First-principles data

* calcite-type sodium nitrate: PBEsol elastic tensor component C33 31.79 GPa, elastic tensor component C44 14.56 GPa, Poisson's ratio from the Hill-averaged bulk and shear moduli 0.292, longitudinal acoustic velocity (polycrystalline average) 4.567 km s⁻¹, transverse acoustic velocity v_T in polycrystalline form 2.475 km s⁻¹, Debye temperature (elastic) 355.1 K; vs experiment: C33 37.4 GPa (soda niter, single crystal, 298 K), C44 11.3 GPa (nitratine, single crystal, 298 K), longitudinal speed of sound 5.31 km/s (298 K)
* In2ZrS4Cl2 [C2/m]: r2SCAN+rVV10 hole effective mass in the heaviest direction 15.67 m0, splitting between the top two valence bands at the VBM 0.28 eV, minimum energy separation to the next conduction band for states near the CBM 0.47 eV, minimum energy spacing between the highest and second-highest valence bands near the band edge 0.19 eV, minimum in-plane m_e* 0.82 m0, intralayer anisotropy factor of m_e* (largest/smallest) 3.6
* BiI2Br [C2/m, No. 12]: r2SCAN+D4 E_f -0.59 eV per atom
* HfTaC2 [P4/nmm, No. 129]: PBE E_f -0.83 eV per atom
* SrMgBiF [P4/nmm, No. 129]: HSE06 E_f -1.96 eV per atom
* In4SiS4 [Cc, No. 9]: r2SCAN+rVV10 volume 25.4 Å3/atom
* CsAu3S2 [P-3m1, No. 164]: PBEsol (remark: without LO-TO splitting) highest Γ-point phonon frequency 341 cm⁻¹
* rhodium: PBEsol mean density of states in a window of roughly ±0.4 eV centred on E_F 1.349 states/eV per atom, Voigt–Reuss–Hill shear modulus 180.1 GPa, Young's modulus (Voigt–Reuss–Hill average) 449.5 GPa, elastic tensor component C11 477.8 GPa, elastic tensor component C12 206.9 GPa, elastic tensor component C44 217.9 GPa; vs experiment: shear modulus 154.2 GPa (single crystal, Voigt average of elastic constants measured at room temperature), Young's modulus 370 GPa, C11 413 GPa (single crystal), C12 193.5 GPa (single crystal, 300 K), C44 184.1 GPa (single crystal, 300 K)